Simulation summary

monoclinic CsSbSe2 [P21/c] was studied in r²SCAN+rVV10, where its DOS-weighted average of E − E_VBM over occupied Se 4p states equals -1.85 eV.

Within r2SCAN, orthorhombic LaSc3Au2 [Pmc21] is found to have an average Bader volume of La of 24.4 Å³, an average Bader volume of Sc of 13.3 Å³ and an average Bader volume of Au of 38.6 Å³.

RuIn2BiO8 [Cmmm] was studied in PBEsol, where its density of electronic states g(E) within roughly 0.4 eV on either side of the Fermi level equals 0.297 states/eV per atom, its spin polarization around the Fermi energy equals 32.15 % and its maximum local spin moment equals 0.543 μB.

orthorhombic AlAsO4 [Cmmm] was studied in LAK, where its cell volume per atom equals 9.1 Å3/atom. As measured, AlAsO4 (P3121) has a volume of 13.66 Å³/atom (diffraction).

P63/mmc InSe(0001) on Pbam Pb3O4(110) was studied in r²SCAN+rVV10, where its work of separation per unit area equals 0.248 J/m², its shortest distance across the interface equals 3.13 Å and its interface dipole Δ equals 0.0713 eV.

Cu3Ru4O12 [Im-3] was studied in r2SCAN, where its compression modulus equals 241 GPa.

monoclinic ordered K1.5Na0.5AgAs [Pm] was studied in r²SCAN with spin–orbit coupling, where its VB spin splitting equals 0.00 meV, its spin splitting of the conduction band equals 0.00 meV and its conduction-band spin-splitting coefficient α equals 0.19 eV Å.

Within r2SCAN, monoclinic BaCrSe2F [P21/m] is found to have a chromium site moment of 2.56 μB.

Within r2SCAN, orthorhombic TaCuGaAl [Pmmm] is found to have an elastic stiffness C11 of 276 GPa, an elastic stiffness C12 of 109 GPa, an elastic stiffness C13 of 95.4 GPa, an elastic stiffness C22 of 271 GPa, an elastic stiffness C23 of 104 GPa and an elastic stiffness C33 of 268 GPa.

Within HSE06 with spin–orbit coupling, hole carriers in α-Na2S2 is found to have a peak thermoelectric power factor per relaxation time at 300 K for a thermopower magnitude of 100 μV/K or more of 11 ×10¹⁰ W/(m K² s).

orthorhombic Sr2ZnSe3 [Pnma] was studied in r²SCAN+rVV10, where its 3d-projected electron count per Zn site in the occupied bands equals 10, its DOS-weighted average of E − E_VBM over occupied Zn 3d states equals -6.42 eV, its 4p-projected electron count per Se site in the occupied bands equals 5.4 and its DOS-weighted average of E − E_VBM over occupied Se 4p states equals -1.71 eV.

α′-Ag3In [Pm-3m] was studied in optB88-vdW, where its density of electronic states g(E) within roughly 0.2 eV on either side of the Fermi level equals 0.315 states/eV per atom and its average band velocity magnitude at E_F equals 11.87 10⁵ m/s.